{"compound": "Pd9FeMg2", "space_group": "P4/mmm, No. 123", "method": "r2SCAN", "distance to the convex hull [meV/atom]": 11, "cohesive energy per atom [eV atom⁻¹]": 4.11, "DOS at E_F [per eV per atom]": 0.84, "unenhanced Sommerfeld coefficient γ [mJ/(mol K²)]": 23.8, "volumetric mass density [g/cm³]": 9.85}
{"compound": "NpAg3Rb4Br12", "space_group": "Im-3m, No. 229", "method": "r2SCAN+U", "distance to the convex hull [meV/atom]": 33, "DOS at E_F [per eV per atom]": 0.17, "unenhanced Sommerfeld coefficient γ [mJ/(mol K²)]": 8.2, "volumetric mass density [g/cm³]": 4.54, "DOS at the Fermi level (SOC included) [per eV per atom]": 0.18}
{"compound": "A-site-ordered perovskite Sn4Cu3SrO12", "method": "r2SCAN, quasi-harmonic to first order, at constant pressure, with the electrons' part, if any", "C_P (r²SCAN, T = 300 K) [J/(mol K)]": 392}
{"compound": "AgSbTe", "space_group": "C2/m, No. 12", "method": "r2SCAN+rVV10", "distance to the convex hull [meV/atom]": 82, "cohesive energy per atom [eV atom⁻¹]": 2.82, "DOS at E_F [per eV per atom]": 0.33, "unenhanced Sommerfeld coefficient γ [mJ/(mol K²)]": 2.34, "volumetric mass density [g/cm³]": 7.43, "formation energy with SOC [eV atom⁻¹]": 0.009}
{"compound": "Sc5MgZn4", "space_group": "P4/mmm", "method": "r2SCAN", "distance to the convex hull [meV/atom]": 4, "cohesive energy per atom [eV atom⁻¹]": 3.10, "DOS at E_F [per eV per atom]": 0.85, "unenhanced Sommerfeld coefficient γ [mJ/(mol K²)]": 20.1, "volumetric mass density [g/cm³]": 4.36}
{"compound": "Au3CuGe", "space_group": "P21/m, No. 11", "method": "r2SCAN", "distance to the convex hull [meV/atom]": 102, "cohesive energy per atom [eV atom⁻¹]": 3.53, "DOS at E_F [per eV per atom]": 0.26, "unenhanced Sommerfeld coefficient γ [mJ/(mol K²)]": 3.05, "volumetric mass density [g/cm³]": 14.61, "formation energy with SOC [eV atom⁻¹]": 0.070}
{"compound": "In5CsS8", "space_group": "C2/m, No. 12", "method": "r2SCAN", "lattice vibrational entropy at 50 K [J/(mol K)]": 80, "lattice vibrational entropy at 100 K [J/(mol K)]": 192, "lattice vibrational entropy at 200 K [J/(mol K)]": 371, "lattice vibrational entropy at 298 K [J/(mol K)]": 496, "lattice vibrational entropy at 600 K [J/(mol K)]": 731, "lattice vibrational entropy at 1000 K [J/(mol K)]": 907}
{"compound": "Nb5Ba5O14", "space_group": "P2/m, No. 10", "method": "r2SCAN", "distance to the convex hull [meV/atom]": 69, "cohesive energy per atom [eV atom⁻¹]": 6.39, "DOS at E_F [per eV per atom]": 0.26, "unenhanced Sommerfeld coefficient γ [mJ/(mol K²)]": 14.9, "volumetric mass density [g/cm³]": 6.63}
{"compound": "AlNi5Co", "space_group": "I4mm, No. 107", "method": "PBEsol+DMFT", "Sommerfeld constant [mJ/(mol K²)]": 105.56}
{"compound": "ordered Ta0.5Nb2.5Ru", "space_group": "I4/mmm, No. 139", "method": "r2SCAN", "distance to the convex hull [meV/atom]": 28, "cohesive energy per atom [eV atom⁻¹]": 6.82, "DOS at E_F [per eV per atom]": 0.46, "unenhanced Sommerfeld coefficient γ [mJ/(mol K²)]": 4.36, "volumetric mass density [g/cm³]": 10.52, "formation energy with SOC [eV atom⁻¹]": -0.237}
{"compound": "Ag3AsO4", "space_group": "R3c, No. 161", "method": "r2SCAN", "lattice vibrational entropy at 50 K [J/(mol K)]": 52.8, "lattice vibrational entropy at 100 K [J/(mol K)]": 111.2, "lattice vibrational entropy at 200 K [J/(mol K)]": 196.8, "lattice vibrational entropy at 298 K [J/(mol K)]": 258.4, "lattice vibrational entropy at 600 K [J/(mol K)]": 382.4, "lattice vibrational entropy at 1000 K [J/(mol K)]": 480.8, "lab value": "Ag3AsO4 (P-43n): standard entropy 275.83 J/(mol K) (298.15 K)"}
{"compound": "Sn6Rh7Hf4", "space_group": "Im-3m, No. 229", "method": "r2SCAN", "distance to the convex hull [meV/atom]": 142, "cohesive energy per atom [eV atom⁻¹]": 5.51, "DOS at E_F [per eV per atom]": 0.41, "unenhanced Sommerfeld coefficient γ [mJ/(mol K²)]": 16.5, "volumetric mass density [g/cm³]": 11.59, "formation energy with SOC [eV atom⁻¹]": -0.624}
{"compound": "kotulskite (PdTe)", "space_group": "P63/mmc", "method": "Eliashberg theory (on r2SCAN's linear response, with PBEsol's spin-orbit correction)", "r2SCAN electronic specific heat coefficient γ, including any spin-orbit correction [mJ/(mol K²)]": 6.13, "anisotropic Migdal–Eliashberg critical temperature T_c (r²SCAN, SOC-corrected where applicable) [K]": 4.3, "electron-phonon coupling constant λ": 0.81, "r2SCAN-based isotropic Migdal–Eliashberg critical temperature corrected for spin-orbit interaction where applicable [K]": 4.1, "r2SCAN Fermi-surface spread of the superconducting gap Δ_k, including any spin-orbit correction [%]": 35, "defect-free London length λ_L calculated with r2SCAN, including the spin-orbit correction if any [nm]": 50, "lab value": "Sommerfeld coefficient 6.3 mJ/(mol K²) (below 10 K, from the heat capacity, on a polycrystal), electron–phonon coupling constant 0.7 (polycrystal, by McMillan's formula, McMillan formula from Tc and a Debye temperature of 200 K)"}
{"compound": "Cr2HoSi2", "space_group": "I4/mmm, No. 139", "method": "r2SCAN", "C_V,m at 50 K [J/(mol K)]": 22.5, "C_V,m at 100 K [J/(mol K)]": 59.5, "C_V,m at 200 K [J/(mol K)]": 97.5, "C_V,m at 298 K [J/(mol K)]": 110.5, "C_V,m at 600 K [J/(mol K)]": 121.0, "C_V,m at 1000 K [J/(mol K)]": 123.5}
{"compound": "ZnAu2Ag8", "space_group": "C2/m, No. 12", "method": "r2SCAN", "distance to the convex hull [meV/atom]": 31, "cohesive energy per atom [eV atom⁻¹]": 2.88, "DOS at E_F [per eV per atom]": 0.25, "unenhanced Sommerfeld coefficient γ [mJ/(mol K²)]": 6.4, "volumetric mass density [g/cm³]": 11.72, "formation energy with SOC [eV atom⁻¹]": -0.037}
{"compound": "Re2NbZr", "space_group": "P4/mmm, No. 123", "system": "shear strain of +3.38% between the [100] and [001] directions", "method": "PBEsol+DMFT", "Sommerfeld constant [mJ/(mol K²)]": 5.548}
{"compound": "Pd2AgY3Si2Ge", "space_group": "Amm2, No. 38", "system": "uniaxial [100] strain of +1%", "method": "PBEsol+DMFT", "Sommerfeld constant [mJ/(mol K²)]": 13.176}
{"compound": "Zn3IrSr4", "space_group": "Pmm2, No. 25", "method": "r2SCAN", "distance to the convex hull [meV/atom]": 27, "cohesive energy per atom [eV atom⁻¹]": 2.59, "DOS at E_F [per eV per atom]": 0.62, "unenhanced Sommerfeld coefficient γ [mJ/(mol K²)]": 11.68, "volumetric mass density [g/cm³]": 5.19, "formation energy with SOC [eV atom⁻¹]": -0.243}
{"compound": "Bi", "space_group": "Im-3m", "method": "r2SCAN+rVV10", "distance to the convex hull [meV/atom]": 187, "cohesive energy per atom [eV atom⁻¹]": 2.36, "DOS at E_F [per eV per atom]": 0.62, "unenhanced Sommerfeld coefficient γ [mJ/(mol K²)]": 1.46, "volumetric mass density [g/cm³]": 11.36, "formation energy with SOC [eV atom⁻¹]": 0.181, "lab value": "Bi (A7, R-3m): density 9.8 g/cm³ (293 K); Bi (R-3m): cohesive energy 2.15 eV per atom, Sommerfeld coefficient 0.008 mJ/(mol K²)"}
{"compound": "InAuY2", "space_group": "Amm2, No. 38", "method": "r2SCAN", "distance to the convex hull [meV/atom]": 45, "cohesive energy per atom [eV atom⁻¹]": 4.27, "DOS at E_F [per eV per atom]": 0.63, "unenhanced Sommerfeld coefficient γ [mJ/(mol K²)]": 5.92, "volumetric mass density [g/cm³]": 7.89, "formation energy with SOC [eV atom⁻¹]": -0.770}
{"compound": "germanium-arsenic-antimony-tellurium glass (8 at.% Ge, 39 at.% As, 16 at.% Sb and 37 at.% Te)", "method": "r2SCAN+rVV10", "remark": "a learned potential made the glass", "vibrational entropy at 300 K [k_B per atom]": 5.38, "zero-point vibrational energy [meV/atom]": 22.2}
{"compound": "SnSc2K2S6", "space_group": "C2/m, No. 12", "method": "r2SCAN+rVV10", "C_V,m at 50 K [J/(mol K)]": 60, "C_V,m at 100 K [J/(mol K)]": 148, "C_V,m at 200 K [J/(mol K)]": 228, "C_V,m at 298 K [J/(mol K)]": 252, "C_V,m at 600 K [J/(mol K)]": 268, "C_V,m at 1000 K [J/(mol K)]": 272}
{"compound": "CoNaPO4", "space_group": "P21/c, No. 14", "method": "r2SCAN+U", "C_V,m at 50 K [J/(mol K)]": 25.2, "C_V,m at 100 K [J/(mol K)]": 58.1, "C_V,m at 200 K [J/(mol K)]": 98.0, "C_V,m at 298 K [J/(mol K)]": 121.8, "C_V,m at 600 K [J/(mol K)]": 154.0, "C_V,m at 1000 K [J/(mol K)]": 165.9}
{"compound": "Co5Rh", "space_group": "P4/mmm, No. 123", "system": "same cell size and shape as RhCu5", "method": "PBEsol+DMFT", "Sommerfeld constant [mJ/(mol K²)]": 116.88}